We ran PET-OMat-S (machine-learned potential) on Hg2Cd4SeTe5 (P3m1) and found that its bulk modulus is 35 GPa.

When β′-As2Te3 is calculated with r2SCAN+D4, the bulk modulus is 24 GPa. In the lab, As2Te3 (C2/m) shows a bulk modulus of 24 GPa (powder, high-pressure X-ray diffraction).

We ran r2SCAN+rVV10 on rhombohedral RbSbO3 (R-3, rhombohedral) and found that its bulk modulus is 76 GPa.

We ran r2SCAN+U on triclinic CoBO3 (P-1, triclinic) and found that its bulk modulus is 69 GPa.

When monoclinic C10H10Ag3N3O12S2 (Pc, monoclinic) is calculated with r2SCAN+rVV10, the bulk modulus is 28 GPa.

When rhombohedral ordered In0.2Ga0.8N (R3m, rhombohedral) is calculated with PBEsol, the bulk modulus is 173 GPa.

We ran r²SCAN on orthorhombic YSc2Cu4Ge2Si2 (Immm, orthorhombic) and found that its bulk modulus is 119 GPa.

We ran r²SCAN on cubic Ho3Os4Si13 (Pm-3n, cubic) and found that its bulk modulus is 153 GPa.

When FePd3Al4 (Im-3m) is calculated with r²SCAN, the bulk modulus is 162 GPa.

We ran r²SCAN on hexagonal ZrTaAlC (P63mc, hexagonal) and found that its bulk modulus is 168 GPa.

When monoclinic PtF2 (P21/c, monoclinic) is calculated with r²SCAN, the bulk modulus is 59 GPa.

When monoclinic PtSnO4 (P2/m, monoclinic) is calculated with r²SCAN, the bulk modulus is 214 GPa.